Q: What does r2SCAN meta-GGA give for GaMnBa (No. 129)?
A: The formation energy is -0.29 eV atom⁻¹.

Q: What does r2SCAN+rVV10 give for FeCuI4 (No. 82)?
A: The magnetization M is 0.00 μB/atom.

Task: estimate the HSE06 hybrid DFT result for ordered Sc0.5In0.5N (No. 123) (3 GPa).
Answer: calculated minimum direct energy gap 2.015 eV

Task: estimate the PET-OMat, quasi-harmonic to first order, on a structure that the potential relaxed and DFT didn't result for AlSm2Ge2 (No. 71).
Answer: orientationally averaged coefficient of linear thermal expansion α at 300 K from a machine-learned interatomic potential 16.0 10⁻⁶/K, linear thermal expansion coefficient along the a axis at 300 K from a machine-learning potential 16.5 10⁻⁶/K, linear thermal expansivity parallel to b at T = 300 K (machine-learned force field) 25.1 10⁻⁶/K and thermal expansion coefficient along the c axis at 300 K from a machine-learned potential 6.3 10⁻⁶/K

Q: What does r2SCAN meta-GGA give for the (10-11) facet of Ir3YB2 (No. 191)?
A: The surface energy γ is 1.97 J/m².

Q: What does optB86b-vdW give for Pb2SnIF5 (P4mm)?
A: The calculated Eg (direct) is 2.58 eV.

Measurements on unstrained PtS (P42/mmc) find a volume of 18.36 Å³/atom (diffraction).
Q: What does optB88-vdW give for tetragonal platinum monosulfide (under uniaxial strain of +1% in the [001] direction)?
A: The mean atomic volume is 19.1 Å³ per atom.

Task: estimate the DFT (PBEsol) result for RhRu3 (No. 187).
Answer: elastic Debye temperature θD 535.9 K

Task: estimate the DFT (PBE) result for Ca3MgO4 (Pm-3m).
Answer: formation energy -2.82 eV atom⁻¹

Q: What does DFT (PBEsol) give for OsTi (No. 221) (at the lattice parameters of HfOs)?
A: The mean nearest-neighbour distance is 2.793 Å and the mean Ti-site bond distance (CN = 8) is 2.793 Å.

In the lab, ReSeS (alloy, P-1) shows an optical gap of 1.39 eV (exciton peak in optical absorption).
Q: What does G0W0@r2SCAN give for ReSeS (F-43m) (start: r²SCAN)?
A: The minimum direct G0W0 band gap (r2SCAN starting point) is 1.75 eV and the r2SCAN-based G0W0 direct–fundamental gap difference is 0.66 eV.

Task: estimate the SevenNet-0 (machine-learned potential) result for Ti2Pb2P3F3 (No. 47).
Answer: compression modulus 89 GPa